DFT results

Crystal & Space group & Case & Method & Remark & Result & measured \\
\hline
InMg3Ni2Rh2 & #69 & -3% isotropic strain within the (100) plane & HSE03 & - & density of states within about 0.2 eV of the Fermi level 0.203 states/eV per atom; energy relative to the unstrained cell 16.86 meV/atom; mean in-plane stress, positive in tension -6.141 GPa & - \\
In4AlN3Sb2 & Imm2 & - & DFT (r2SCAN) & - & formation energy -0.09 eV/atom & - \\
AlGa2AsSe3 & #8 & - & r2SCAN+rVV10 and r2SCAN & - & elastic constant (C46) 5.4 GPa & - \\
NaTl2TiCl6 & P-1 & - & r2SCAN+U+rVV10 & - & distance to the next valence band of its spin 1.41 eV & - \\
PuO6S & #14 & - & DFT (r2SCAN) & - & energy above hull 0.0 meV/atom; cohesive energy 5.01 eV/atom; density 4.73 g/cm³; formation energy with spin-orbit coupling -2.135 eV/atom & - \\
Y2O3 & P21/m & - & r2SCAN with spin–orbit coupling & - & r2SCAN gap with the coupling 3.34 eV & Y2O3 (Ia-3): band gap 5.6 eV (approximate) \\
TiTaV2O6 & P1 & at 300 K & r2SCAN+U & - & lattice thermal conductivity 12 W/(m K); isotopically pure lattice thermal conductivity 12 W/(m K); lattice thermal conductivity in 100 nm grains 6.5 W/(m K); lattice thermal diffusivity 4.3 mm²/s; isochoric heat capacity 2.88 MJ/(m³ K); heat capacity weighted anharmonic linewidth percent of frequency 1.3 & - \\
Cu2Si2AsP3 & #5 & temp. 300 K & DFT (r2SCAN) & - & cubic forces at classical thermal displacements percent of harmonic 20; four phonon percent of heat carrying phonons scattering 7; tunnelling percent of conductivity 1 & - \\
GaNaPo2 & #140 & - & r2SCAN+rVV10 & - & states at Fermi level with spin-orbit coupling 0.06 per eV per atom & - \\
AlCuAg2Te4 & #82 & - & r2SCAN+rVV10 & - & absorption of a small sphere in water (400 to 700 nm) 6.2 μm²/μm³; absorption of a small sphere in water (700 to 1350 nm) 30 μm²/μm³ & - \\
RhPdO3 & #65 & - & DFT (r2SCAN) & - & plasma frequency 1.39 eV; rms Fermi velocity 1.80 ×10⁵ m/s; resistivity times mean free path 48.3 ×10⁻¹⁶ Ω m²; lowest plasma frequency 1.26 eV; highest plasma frequency 1.61 eV; resistivity times mean free path along best axis 38.3 ×10⁻¹⁶ Ω m² & - \\
ZrAg4S4 & #121 & - & DFT (r2SCAN) & - & quadrupole coupling size (S) 3.42 MHz; highest NQR line (S) 1.71 MHz & - \\
Ga2Y & #191 & - & vdW-DF2 & - & volume 22.7 Å³/atom & volume 21.10 Å³/atom (diffraction) \\
VNa3OS3 & #36 & temp. 300 K & DFT (r2SCAN) & - & lattice thermal conductivity (b) 1.2 W/(m K) & - \\
Al2GaSc2N5 & #166 & - & DFT (r2SCAN) & doubtful: the k-mesh, or the interpolation on it, may be too coarse & mean lattice thermal conductivity at 300 K 9.218 W/(m K); lattice thermal conductivity along the c axis at 300 K 5.755 W/(m K); mean lattice thermal conductivity at 300 K with a single isotope of each element 9.236 W/(m K) & - \\
Rb2Ca3Br8 & C2/m & - & r2SCAN+rVV10 shifted to the HSE06 gap & - & refractive index at long wavelengths 1.66; electronic permittivity 2.76; refractive index at 589 nm 1.69; birefringence at long wavelengths 0.005; birefringence at 589 nm 0.006; Abbe number 36 & - \\
Sn3WS4Se4 & #160 & - & DFT-PBEsol & - & density of states within about 0.4 eV of the Fermi level 0.431 states/eV per atom & - \\
PrCeGeBr2 & #156 & - & r2SCAN+rVV10 & - & field gradient Vzz (Ge) -0.74 ×10²¹ V/m²; field gradient's asymmetry (Ge) 0.16; quadrupole coupling size (Ge) 3.50 MHz; highest NQR line (Ge) 0.582 MHz & - \\
RbPbCuCl6 & C2 & - & r2SCAN+rVV10 & - & energy above hull 108 meV/atom; cohesive energy 2.99 eV/atom; density 3.50 g/cm³; formation energy with spin-orbit coupling -1.191 eV/atom & - \\
Cu2NiLa & #63 & - & DFT (r2SCAN) & - & states at the Fermi level 0.51 per eV per atom & - \\
Y3OsO7 & C2221 & - & DFT (r2SCAN) & - & hole mass (along a) 1.2 m_e; hole mass (along b) 47 m_e & - \\
Bi2MgPtO6 & P21/c & - & DFT (r2SCAN) & - & rms displacement at 298 K (Bi, a) 0.074 Å; rms displacement at 298 K (Bi, b) 0.075 Å; rms displacement at 298 K (Bi, c) 0.075 Å; rms displacement at 298 K (Mg, a) 0.080 Å; rms displacement at 298 K (Mg, b) 0.076 Å; rms displacement at 298 K (Mg, c) 0.076 Å & - \\
AgIBr4 & C2/c & - & hybrid DFT (HSE06) & - & calculated band gap 2.42 eV & - \\
MoS2 & #194 & - & hybrid DFT (HSE06) & - & calculated layer band gap 2.15 eV & - \\